Computed values

With DFT (PBE), we obtain for rock salt CrN (remark: in the listed cell's axes, as a mean over any domains of the calculated Pmmn structure) an elastic constant C11 of 538 GPa, an elastic constant C12 of 109 GPa, an elastic constant C13 of 109 GPa, an elastic constant C33 of 538 GPa, an elastic constant C44 of 123 GPa and an elastic constant C66 of 123 GPa. In the lab, CrN (Fm-3m) shows a C11 of 540 GPa (film, X-ray diffraction strain analysis of a polycrystalline coating).

Calculations on orthorhombic Ni6GaAl5 (space group Cmmm) with SevenNet-0 (machine-learned potential) yield a formation energy of -0.62 eV per atom.

Calculations on an interstitial H atom in tetragonal CoNi5Al2 (space group I4/mmm) with r2SCAN meta-GGA yield a binding energy of one added H atom of 0.22 eV, a volume that one added H atom takes up of 1.9 Å³, a change of the cell's net moment with one H atom added of -0.78 μB and a net moment lost on adding one H atom of 0.78 μB.

Calculations on monoclinic K3NdSm2O6 (space group C2/m) with r2SCAN meta-GGA yield a distance to the next valence band of 0.00 eV.

Calculations on orthorhombic LaY2Si4 (space group Immm) with r2SCAN meta-GGA yield a mean Bader charge (La) of 1.34 e, a mean Bader charge (Y) of 1.53 e and a mean Bader charge (Si) of -1.10 e.

Calculations on monoclinic AgTi4S8 (space group C2/m) with r2SCAN meta-GGA yield an absorption of a small sphere in water (400 to 700 nm) of 15 μm²/μm³ and an absorption of a small sphere in water (700 to 1350 nm) of 5.0 μm²/μm³.

With r2SCAN meta-GGA, we obtain for tetragonal NiAlIO6 (space group P4_2nm) a mean electron effective mass of 0.45 electron masses.

With r2SCAN meta-GGA, we obtain for orthorhombic TaFeSi2 (space group Immm) a formation energy of -0.43 eV per atom.

With r2SCAN shifted to the HSE06 gap, we obtain for tetragonal Na2GdYO4 (space group I-4m2) an onset of direct absorption at 1 per μm of 5.75 eV, a calculated onset above band gap of 0.08 eV, an onset of direct absorption at 10 per μm of 6.22 eV, a direct absorption at 589 nm of 0.00 per μm and an efficiency of an ideal solar cell 0.5 μm thick by direct absorption of 0.0 %.

Calculations on triclinic In8Tc(PF6)7F6 (space group P1) with r2SCAN meta-GGA yield a bulk modulus of 12 GPa.

Calculations on rhombohedral NaLi2CuF6 (space group R3) with r2SCAN meta-GGA yield a mean electron effective mass of 22.00 electron masses.

With r2SCAN meta-GGA, we obtain for monoclinic LaIr2Al3 (space group C2/m) a formation energy of -0.89 eV per atom.